Simulation summary

## Ba(SeCN)2 (space group C2/c)
r2SCAN+rVV10 results
energy of formation: -0.45 eV per atom

## tetragonal TlAcLa2 (space group P4/mmm)
PBEsol results
logarithmic mean energy of the phonons that couple: 6.5 meV
London penetration depth without defects: 77 nm
coherence length without defects: 17 nm
spread of the superconducting gap over the Fermi surface: 23 %
product of λ and the phonons' mean square energy: 87 meV²

## rhombohedral KO3Br (space group R3m), +3.6% biaxial strain in the (0001) plane, other dimensions held
HSE06@PBE results
remark: doubtful: the step to a band edge, which was taken from another method's bands, may not hold here
calculated band gap: 5.52 eV

## orthorhombic VPdAgO4 (space group Fdd2)
r2SCAN+U results
density: 6.07 g/cm³
energy above competing phases: 68 meV/atom

## orthorhombic Zr2HfNaN4 (space group Cmmm)
PBEsol, Reuss's bound at 300 K results
Reuss bulk modulus at 300 K by PBEsol: 203.1 GPa

## triclinic Au3AgO6 (space group P1)
r2SCAN results
energy of formation: -0.13 eV per atom

## cubic IrMn3C (space group Pm-3m)
r2SCAN results
lead of parallel spins over the best other order: -209 meV per magnetic atom

## orthorhombic PbSn4SiO12P2 (space group Iba2)
HSE06 results
calculated band gap: 4.36 eV

## KRh2P2 (space group I4/mmm)
r2SCAN+rVV10 results
energy of formation: -0.83 eV per atom

## monoclinic ordered Ga0.75Al0.25P0.75As0.25 (space group Cm)
HSE06@PBE results
calculated smallest direct gap: 2.359 eV

## magnesite (magnesium carbonate) (space group R-3c)
PBEsol results
volume: 9.3 Å³ per atom
expt.: volume 9.32 Å³/atom (diffraction)

## orthorhombic GaPtCa (space group Pnma)
PBE results
net moment: 0.00 μB per atom

## BeTe (space group F-43m), -1% uniaxial strain along [111]
PW91 results
volume: 22.6 Å³ per atom

## anatase hafnium oxide (100), 7.9 Å film
PBE0@PBE results
calculated smallest direct gap: 7.183 eV
expt.: bulk HfO2 (phase not stated): smallest direct gap 5.9 eV

## monoclinic sodium ferrite (NaFeO2) (space group C2/m), +2% uniaxial strain along [001], other dimensions held
r2SCAN results
calculated band gap: 1.05 eV

## orthorhombic PdBa2Te4 (space group Immm)
r2SCAN+rVV10 results
least plasma energy over polarisations: 0.33 eV
share of sunlight that a flat surface absorbs: 65 %
plasmonic quality −ε1/ε2 at 633 nm: 0.00
reflectance at 633 nm: 33 %